Reported measurements

| formula | conventional cell volume, experimental |
|---|---|
| Cs4PbO3 (P21, Z = 4, diffraction) | 954.7 Å³, or 29.84 Å³ per atom |
| Ba5Ho8Mn4O21 (I4/m, Z = 2, diffraction) | 1102 Å³, or 14.50 Å³ per atom |